Computed values

* Ga1 Lu1 N1 Y2 (P4/mmm, No. 123): PBEsol (remark: without LO-TO splitting) highest zone-center phonon 464 cm⁻¹
* SrFe2As2 (I4/mmm): vdW-DF3-opt2 (remark: without LO-TO splitting) highest zone-center phonon 295 cm⁻¹; vs experimental value: highest zone-centre phonon = 264 cm⁻¹ (tetragonal ThCr2Si2 type, 300 K, polarized Raman scattering)
* SrMgO2 (P3121): r2SCAN+D4 (remark: without LO-TO splitting) highest zone-center phonon 665 cm⁻¹
* As2 Ga1 N2 Sb3 (Cmm2, No. 35), cell parameters taken from In₃GaN₂As₂: PBEsol (remark: without LO-TO splitting) highest zone-center phonon 613 cm⁻¹
* Ca1 Mg4 Sn2 Sr1 Zn2 (Amm2, No. 38): r2SCAN (remark: without LO-TO splitting) highest zone-center phonon 266 cm⁻¹
* Ag1 La1 Sc1 Y1 (P4mm, No. 99): PET-OMat-S (machine-learned potential) (remark: without LO-TO splitting) highest zone-center phonon 154 cm⁻¹
* GaTe (C2/m): r2SCAN+rVV10 (remark: has imaginary modes; without LO-TO splitting) highest zone-center phonon 286 cm⁻¹; vs experimental value: GaTe (monoclinic layered, C2/m): highest zone-centre phonon = 283 cm⁻¹ (single crystal, 300 K, micro-Raman)
* Bi2 Ga7 P2 Sb3 (R3m, No. 160): PET-OMat-S (machine-learned potential) (remark: without LO-TO splitting) highest zone-center phonon 329 cm⁻¹